KNaB10C2 (I4mm) by r2SCAN => volume 9.8 Å3/atom
α-tungsten carbide, +2% biaxial strain in the (0001) plane by r2SCAN => basal-plane ρ_e-ph at room temperature 13.53 uOhm cm, phonon-limited electrical resistivity ρ_c at room temperature 18.78 uOhm cm, λ 0.168, electron mean free path (EMFP) at room temperature 20.85 nm; vs lab value: unstrained WC (P-6m2): resistivity = 19.2 μΩ cm (printed as conductivity); unstrained WC (hexagonal, P-6m2): resistivity = 20 μΩ cm (293 K)
tetragonal Bi1 Te1 U1 (P4/nmm) by r2SCAN+rVV10 (remark: the magnetic order is undecided) => net magnetization 0.97 μB/atom; vs lab value: saturation moment per atom = 0.7333 μB (single crystal, along c, 2 K, VSM magnetisation against field)
hexagonal Ca2 Cu1 Zn1 (P6₃/mmc) by phonons alone in PBEsol, at 300 K => electron mean free path at room temperature 11.5 nm